DFT results

Crystal	Symmetry	Case	Theory	Result	measured
wurtzite TeZn	-	-	PET-OMAD-S (machine-learned potential)	lowest optical phonon frequency at Γ (imaginary shown as negative) 41.48 cm⁻¹; average linear thermal expansion coefficient at 300 K 10.16 10⁻⁶/K; linear thermal expansion coefficient perpendicular to the c axis at 300 K 9.592 10⁻⁶/K; linear thermal expansion coefficient parallel to the c axis at 300 K 11.29 10⁻⁶/K; mean Gruneisen parameter ⟨γ⟩ (300 K) 1.025; heat capacity Cp at 300 K 48.52 J/(mol K)	TeZn (F-43m): linear thermal expansion coefficient = 8.2 10⁻⁶/K (300 K); TeZn (cubic, F-43m): linear thermal expansion coefficient = 8.29 10⁻⁶/K (300 K), heat capacity = 51 J/(mol K) (300 K); TeZn (zincblende, F-43m): linear thermal expansion coefficient = 8.5 10⁻⁶/K (300 K), Grüneisen parameter = 0.07 (low-temperature limit, from thermal expansion)
FeO₅Sr₄	No. 47	-	harmonic phonons (r²SCAN+U+rVV10, with PBEsol+U's Born charges)	ratio of upper to lower edge of the lowest phonon band gap (r2SCAN+U, 1 if no gap) 1.21; E_ZPE (r²SCAN+U) 45.3 meV per atom; vibrational entropy at 298 K (r2SCAN+U) 262 J/(mol K); harmonic lattice specific heat at T = 298 K at the r²SCAN+U level 218 J/(mol K)	-
LuPdAs	P63/mmc	-	a learned potential, quasi-harmonic to first order, at constant pressure, on a structure that the potential relaxed and DFT didn't	molar heat capacity Cp at 300 K using a machine-learning force field 73.5 J/(mol K)	-
F₂HNa	No. 166	under an applied pressure of 2 GPa	PBEsol	lowest optical phonon frequency at Γ (imaginary shown as negative) 167.4 cm⁻¹; average linear thermal expansion coefficient at 300 K 19.93 10⁻⁶/K; linear thermal expansion coefficient perpendicular to the c axis at 300 K 30.76 10⁻⁶/K; mean Gruneisen parameter ⟨γ⟩ (300 K) 0.968; heat capacity Cp at 300 K 68.72 J/(mol K); entropy (298.15 K) 83.44 J/(mol K)	F2HNa (R-3m) at ambient pressure: heat capacity = 75 J/(mol K) (298 K), standard entropy = 90.9 J/(mol K) (298 K)
BiPtY	No. 216	-	PBEsol	lowest optical phonon frequency at Γ (imaginary shown as negative) 116.3 cm⁻¹; average linear thermal expansion coefficient at 300 K 9.865 10⁻⁶/K; mean Gruneisen parameter ⟨γ⟩ (300 K) 1.794; heat capacity Cp at 300 K 73.83 J/(mol K); entropy (298.15 K) 124.80 J/(mol K)	-
AgCaSb	No. 186	-	r²SCAN, harmonic, at constant volume	r²SCAN-calculated harmonic lattice heat capacity Cv at 298 K 72.6 J/(mol K)	-
ThCr2Si2-type BaRu2As2	I4/mmm	-	PBEsol with the coupling to phonons	γ 4.60 mJ/(mol K²)	Sommerfeld coefficient = 4.9 mJ/(mol K²) (below 8 K, from the heat capacity, on a polycrystal)
LaCrF6	R-3	-	a learned potential, quasi-harmonic to first order, at constant pressure, on a structure that the potential relaxed and DFT didn't	molar heat capacity Cp at 300 K using a machine-learning force field 170.4 J/(mol K)	-
RbLaS2	R-3m	-	PBEsol	lowest optical phonon frequency at Γ (imaginary shown as negative) 68.97 cm⁻¹; average linear thermal expansion coefficient at 300 K 14.80 10⁻⁶/K; linear thermal expansion coefficient perpendicular to the c axis at 300 K 10.63 10⁻⁶/K; linear thermal expansion coefficient parallel to the c axis at 300 K 23.14 10⁻⁶/K; mean Gruneisen parameter ⟨γ⟩ (300 K) 1.347; heat capacity Cp at 300 K 96.96 J/(mol K)	-
ω-Zr	-	-	PBEsol	entropy (298.15 K) 38.88 J/(mol K)	Zr (P63/mmc): standard entropy = 39 J/(mol K) (298.15 K, evaluated compilation)
tolovkite (IrSSb)	-	element: Sb	a learned potential, harmonic, on a structure that the potential relaxed and DFT didn't	upper edge divided by lower edge of the lowest-frequency gap in the phonon spectrum computed with a machine-learning force field (1 without a gap) 1.2; ZPE (MLIP) 41.3 meV per atom; MLIP vibrational entropy S_vib at 298 K 81.6 J/(mol K); Sb-projected average phonon frequency ⟨ω⟩ (ML potential) 182 cm⁻¹; one-dimensional root-mean-square displacement of antimony at 298 K (MLIP) 0.056 Å	-
AsIn₂Sb	No. 115	-	PET-OMAD-S (machine-learned potential)	average linear thermal expansion coefficient at 300 K 4.732 10⁻⁶/K; mean Gruneisen parameter ⟨γ⟩ (300 K) 0.513; heat capacity Cp at 300 K 96.24 J/(mol K); entropy (298.15 K) 167.44 J/(mol K)	-